PrClO (P4/nmm, 6 atoms per cell) | experimental | unit-cell volume 111.7 Å³, or 18.61 Å³ per atom
PIBr6 (Pnma, 32 atoms per cell, 200 K, diffraction) | experimental | unit-cell volume 1066 Å³, or 33.32 Å³ per atom
UNi2Si2 (ThCr2Si2 type, I4/mmm, 10 atoms per cell) | experimental | unit-cell volume 149 Å³, or 14.90 Å³ per atom
La (Fm-3m, 4 atoms per cell, diffraction) | experimental | unit-cell volume 148.5 Å³, or 37.14 Å³ per atom
USeO (P4/nmm, 6 atoms per cell, diffraction) | experimental | unit-cell volume 106.2 Å³, or 17.70 Å³ per atom
TaC (Fm-3m, 8 atoms per cell) | experimental | unit-cell volume 88.42 Å³, or 11.05 Å³ per atom
Ho (hexagonal, P63/mmc, 2 atoms per cell) | experimental | unit-cell volume 62.26 Å³, or 31.13 Å³ per atom
LiFeAs (P4/nmm, Z = 2, 100 K, diffraction) | experimental | unit-cell volume 89.65 Å³, or 14.94 Å³ per atom
CuH6C6N2O4 (C2/c, Z = 4, 295 K, diffraction) | experimental | unit-cell volume 768.8 Å³, or 10.12 Å³ per atom
OsTi (CsCl type, Pm-3m, Z = 1) | experimental | unit-cell volume 28.93 Å³, or 14.47 Å³ per atom
ScNiSn (P-62m, 9 atoms per cell) | experimental | unit-cell volume 158.7 Å³, or 17.63 Å³ per atom
Zr3Al3C5 (P63/mmc, Z = 2, powder, X-ray diffraction) | experimental | unit-cell volume 268.2 Å³, or 12.19 Å³ per atom
CsAg7S4 (P4/n, 48 atoms per cell, diffraction) | experimental | unit-cell volume 1048 Å³, or 21.84 Å³ per atom
Mg5Hg3 (P63/mcm, Z = 2, diffraction) | experimental | unit-cell volume 350.4 Å³, or 21.90 Å³ per atom
AgF (NaCl structure, Fm-3m, Z = 4) | experimental | unit-cell volume 120.3 Å³, or 15.03 Å³ per atom
PbCrBO4 (Pnma, Z = 4, powder X-ray diffraction) | experimental | unit-cell volume 336.7 Å³, or 12.03 Å³ per atom
CaMg2Sb2 (P-3m1, Z = 1, polycrystal, powder X-ray diffraction) | experimental | unit-cell volume 141.5 Å³, or 28.31 Å³ per atom
MgSc2S4 (Fd-3m, Z = 8, diffraction) | experimental | unit-cell volume 1200 Å³, or 21.43 Å³ per atom
Ca2AlPbF9 (P-1, Z = 2, diffraction) | experimental | unit-cell volume 346.7 Å³, or 13.34 Å³ per atom
Cu2ZnSnS4 (kesterite, I-4, Z = 2) | experimental | unit-cell volume 319.7 Å³, or 19.98 Å³ per atom
Cs3Bi2Cl9 (trigonal high-temperature modification, P-3m1, Z = 1, single crystal, 298 K, single-crystal X-ray diffraction) | experimental | unit-cell volume 482 Å³, or 34.43 Å³ per atom
TmRu2Ge2 (CeAl2Ga2 type, I4/mmm, Z = 2) | experimental | unit-cell volume 173 Å³, or 17.30 Å³ per atom
K2SnO3 (Pnma, 24 atoms per cell, diffraction) | experimental | unit-cell volume 423.8 Å³, or 17.66 Å³ per atom